wurtzite BeO (space group P63mc), at 2 GPa
functional: PBEsol+D3
V/N: 6.8 Å^3/atom
experiment: BeO (P63mc) at ambient pressure: volume = 6.90 Å³/atom (diffraction)

cubic Sc₂O₃ (space group Ia-3), native O interstitial
functional: HSE06
(1+/2+) CTL above the VBM: 0.46 eV
(1+/2+) CTL below the CBM: 5.26 eV
(0/1+) CTL above the VBM: 0.90 eV
(0/1+) CTL below the CBM: 4.81 eV
(2−/0) CTL above the VBM: 2.22 eV
(2−/0) CTL below the CBM: 3.49 eV

fluorite-type CrO₂ (space group Fm-3m)
functional: HSE06
calculated band-gap energy: 1.36 eV

YBi₇Ti₆O₂₄ (space group P1)
functional: r²SCAN shifted to the HSE06 gap
refractive index nb at 589 nm: 2.39
principal refractive index at 589 nm (axis nearly normal to the ab plane): 2.41
refractive index n at 4° from [100] (λ = 589 nm): 2.45

amorphous Ge23Ga14S63
functional: a learned potential
density ρ: 2.993 g/cm³
number density (ρN): 38.620 atoms/nm³
⟨r⟩: 2.832

C₂HgN₂S₂ (space group P2₁/c), constrained to the C₂HgN₂Se₂ lattice
functional: rVV10
calculated band-gap energy: 2.35 eV

Fd-3m LiGa(100)/Pnma PbBr₂(100) interface
functional: r²SCAN+rVV10 with HSE06 band edges
remark: this method failed a lab check: a barrier's change between two metals on one substrate
φBp: 3.04 eV

BaAg₂In₃ (space group Cmcm)
functional: r2SCAN
real dielectric function ε1(633 nm): -4.5
optical dielectric constant (imaginary part, 633 nm): 26